crystal; space group; system; method; gap of the paramagnet by DMFT [eV]; mass enhancement by DMFT; electronic heat capacity coefficient γ by DMFT, per formula unit [mJ/(mol K²)]; paramagnet's largest lasting local moment along one axis by DMFT [μB]; largest instantaneous local moment along one axis by DMFT [μB]; measured
alpha-NiS; P63/mmc; double counting: following, kelvin: 600; PBEsol+DMFT at 600 K, paramagnetic; 0.0; 1.6; 4.4; 0.2; 1.11; "NiS (hexagonal NiAs-type, low-temperature phase, P63/mmc): band gap 0.15 eV (single crystal, optical reflectivity); NiS (nickel arsenide structure, P63/mmc): Sommerfeld coefficient 7.12 mJ/(mol K²) (metallic phase stabilised by non-stoichiometry)"